Computed values

Q: What does DFT-r2SCAN give for tetragonal Cu2Gd2In in P4/mbm?
A: The bulk resistivity times mean free path along the axis where the product is largest is 30.1 ×10⁻¹⁶ Ω m² and the transport spin polarisation is -23 %.

Task: estimate the DFT-r2SCAN result for Aurivillius-phase SrBi2Ta2O9 in Cmc21.
Answer: elastic constant C11 125 GPa, elastic constant C12 48.4 GPa, elastic constant C13 26.1 GPa, elastic constant C22 238 GPa, elastic constant C23 58.6 GPa and elastic constant C33 210 GPa

Q: What does r2SCAN+rVV10 give for tetragonal BiPr in P4/mmm?
A: The plasma frequency is 3.82 eV, the root mean square (RMS) electron velocity on the Fermi surface is 7.72 ×10⁵ m/s, the interconnect figure of merit ρλ is 28.5 ×10⁻¹⁶ Ω m², the minimum plasma energy ħω_p is 2.52 eV, the largest principal plasma frequency is 5.57 eV and the resistivity scaling figure of merit ρλ for the best axis is 15.3 ×10⁻¹⁶ Ω m².

Task: estimate the r2SCAN+rVV10 result for tetragonal Ba2CuIrN in P4/mmm.
Answer: N(E_F) with SOC 0.37 per eV per atom

Q: What does r2SCAN+rVV10 give for monoclinic PuTe6Th2Tl3 in C2/m?
A: The partial DOS of Tl 6s states at E_F per eV and Tl atom is 0.006, the partial DOS of Tl 6p states at E_F per eV and Tl atom is 0.066, the partial DOS of Th 6d states at E_F per eV and Th atom is 1.01, the partial DOS of Th 5f states at E_F per eV and Th atom is 0.41, the partial DOS of Pu 6d states at E_F per eV and Pu atom is 0.59 and the partial DOS of Pu 5f states at E_F per eV and Pu atom is 0.78.

Q: What does DFT-r2SCAN give for chalcopyrite AlCuSe2?
A: The high-frequency dielectric constant is 6.96, the vibrational part of the static dielectric constant is 1.90, the refractive index is 2.64, the birefringence magnitude is 0.013, the below-gap reflectance is 0.203 and the electronic polarizability α_e is 13.7 Å³ per formula unit.
Experimentally, it has an electronic permittivity of 6.3 (298 K, from refractive index squared) and a refractive index of 2.6 (chalcopyrite).

Task: estimate the r2SCAN+rVV10 result for hexagonal KS2Sc in P63/mmc.
Answer: net magnetization 0.00 μ_B/atom

Q: What does DFT-PBEsol give for the Ga_Zn defect in monoclinic Al3Zn in C2/m (1 in 9)?
A: The electronic DOS in a window of about ±0.4 eV centered on the Fermi energy is 0.374 states/eV per atom.

Task: estimate the WC result for orthorhombic Mo5Ti in Cmmm.
Answer: electronic DOS in a window of about ±0.2 eV centered on the Fermi energy 0.478 states/eV per atom

Q: What does vdW-DF-cx give for orthorhombic O2Si in Ibam?
A: The calculated direct gap E_g,dir is 5.779 eV.
As measured, O2Si (P42/mnm) has an optical gap of 8.75 eV (single crystal, 290 K, optical absorption threshold).

Task: estimate the r2SCAN+U result for cubic F6MnRb2 in Fm-3m.
Answer: average manganese spin moment with its induced spin polarisation included 3 μ_B

Q: What does r2SCAN+D3(BJ) give for triclinic C4H4TlI3N2 in P-1 (remark: doubtful)?
A: The hole conductivity effective mass (directional harmonic mean) is 2.860 m0.